Computed values

* CaNiC (P42/mmc), on the lattice of CaNiN: WC N(E) within ~0.2 eV of E<sub>F</sub> 0.403 states/eV per atom, highest spin moment of any atom 0.000 μB
* hexagonal UAu<sub>2</sub> (P6/mmm), (10-10) surface plane, slab thickness = 4.1 Å: PBEsol+SOC (remark: not the ground state) N(E) within ~0.2 eV of E<sub>F</sub> 2.089 states/eV per atom
* rhombohedral Mg<sub>5</sub>In (R32): DFT-PBEsol N(E) within ~0.2 eV of E<sub>F</sub> 0.432 states/eV per atom, direction-averaged Drude plasma frequency 6.578 eV, ω<sub>p</sub> (basal plane) 6.246 eV, Drude plasma frequency for light polarized along c 7.197 eV, product of resistivity and electron mean free path, averaged over directions 11.54 10⁻¹⁶ Ω m², ρ<sub>0λ</sub> within the basal plane 12.60 10⁻¹⁶ Ω m²
* hexagonal TiRu<sub>7</sub> (P-6m2): DFT-r2SCAN N(E) within ~0.2 eV of E<sub>F</sub> 0.957 states/eV per atom
* tetragonal LaCu<sub>2</sub>HgSi (I4mm), at the lattice parameters of LaZn<sub>2</sub>HgSi: r2SCAN+SOC N(E) within ~0.2 eV of E<sub>F</sub> 0.480 states/eV per atom
* cubic UCo<sub>4</sub>Sn (F-43m), +1.5% [111] uniaxial strain, lateral dimensions fixed: DFT-r2SCAN N(E) within ~0.2 eV of E<sub>F</sub> 1.106 states/eV per atom, strain energy 2.866 meV atom⁻¹, uniaxial stress (+ tensile, − compressive) 4.318 GPa
* orthorhombic LuGeSi (Cmcm), at the lattice parameters of YGeSi: DFT-PBEsol N(E) within ~0.2 eV of E<sub>F</sub> 0.405 states/eV per atom, isotropic shear modulus μ (Hill approximation) 48.94 GPa, Hill-averaged Young's modulus 117.1 GPa, Poisson's ratio (Voigt–Reuss–Hill average) 0.196, aggregate compressional wave velocity V<sub>P</sub> 4.126 km/s, speed of sound (shear waves, polycrystal) 2.536 km/s
* hexagonal Sc<sub>3</sub>FeIn<sub>3</sub>Ge<sub>2</sub> (P-62m), (10-10) surface plane, slab thickness = 18.3 Å: DFT-PBEsol N(E) within ~0.2 eV of E<sub>F</sub> 0.616 states/eV per atom
* Sr2Cu6As5 (I4/mmm), (101) surface, 12.4 Å film: rev-vdW-DF2 (remark: doubtful: the cells may differ in a second way, such as a distortion that only some of them made, so their differences needn't come from the stated change) N(E) within ~0.2 eV of E<sub>F</sub> 0.345 states/eV per atom
* tetragonal CrNi<sub>2</sub>Ag (P4/mmm), at 10 GPa: N12 N(E) within ~0.2 eV of E<sub>F</sub> 0.876 states/eV per atom, average electron speed at the Fermi level 3.355 10⁵ m/s
* KCo2Se2 (I4/mmm): DFT-r2SCAN (remark: doubtful: it relaxed to a cell whose proportions differ from the given one's by over 8%) N(E) within ~0.2 eV of E<sub>F</sub> 0.511 states/eV per atom, spin polarization near E<sub>F</sub> -65.08 %, highest spin moment of any atom 2.224 μB, orbital part of the moment on the most strongly magnetic element 0.094 μB [measured: ordered moment = 0.6 μB (for Co, give or take 0.1, at 3.5 K, by neutron diffraction, on a powder)]
* tetragonal ZrVAg (P4/nmm): DFT-HSE06 N(E) within ~0.2 eV of E<sub>F</sub> 0.623 states/eV per atom
* tetragonal MgInSnAs (P4mm): TM N(E) within ~0.2 eV of E<sub>F</sub> 0.463 states/eV per atom
* UPt2 (Cmcm): PBEsol+SOC (remark: doubtful) N(E) within ~0.2 eV of E<sub>F</sub> 1.882 states/eV per atom, highest spin moment of any atom 0.718 μB, magnitude of the largest atomic orbital magnetic moment 1.167 μB
* monoclinic NiGe<sub>2</sub> (C2/m): DFT-r2SCAN N(E) within ~0.2 eV of E<sub>F</sub> 0.313 states/eV per atom
* NbCoGa2 (P4/mmm), -3% uniaxial strain along [100]: optB86b-vdW+SOC N(E) within ~0.2 eV of E<sub>F</sub> 0.535 states/eV per atom, highest spin moment of any atom 0.322 μB, magnitude of the largest atomic orbital magnetic moment 0.016 μB
* tetragonal W<sub>2</sub>Si (I4/mcm): DFT-HSE06 N(E) within ~0.2 eV of E<sub>F</sub> 0.440 states/eV per atom
* rhombohedral Hf<sub>3</sub>N (R-3c): HISS N(E) within ~0.2 eV of E<sub>F</sub> 0.476 states/eV per atom
* tetragonal TiPdNiAu (I-4m2), (1 0 0) surface plane, slab thickness = 9.6 Å: DFT-PBEsol N(E) within ~0.2 eV of E<sub>F</sub> 0.817 states/eV per atom
* Heusler NbCo2Al (Fm-3m), -1.5% uniaxial strain along [001]: DFT-r2SCAN N(E) within ~0.2 eV of E<sub>F</sub> 0.213 states/eV per atom, average electron speed at the Fermi level 4.584 10⁵ m/s, spin polarization near E<sub>F</sub> 99.97 %, highest spin moment of any atom 1.184 μB [measured: unstrained NbCo2Al (Fm-3m): ordered moment = 0.67 μB (for Co)]
* tetragonal VMnNi<sub>2</sub> (I4/mmm): DFT-r2SCAN (remark: doubtful) N(E) within ~0.2 eV of E<sub>F</sub> 0.570 states/eV per atom, average electron speed at the Fermi level 3.805 10⁵ m/s, spin polarization near E<sub>F</sub> -43.43 %, isotropic shear modulus μ (Hill approximation) 94.63 GPa, Hill-averaged Young's modulus 239.4 GPa, elastic modulus C<sub>11</sub> 217.3 GPa
* monoclinic Al<sub>5</sub>N<sub>2</sub>AsSb<sub>2</sub> (Cm): DFT-r2SCAN N(E) within ~0.2 eV of E<sub>F</sub> 0.100 states/eV per atom
* Nb (Fd-3m): vdW-DF2 N(E) within ~0.2 eV of E<sub>F</sub> 1.034 states/eV per atom
* tetragonal SrAu<sub>3</sub>Sn (P4/nmm): DFT-HSE06 N(E) within ~0.2 eV of E<sub>F</sub> 0.391 states/eV per atom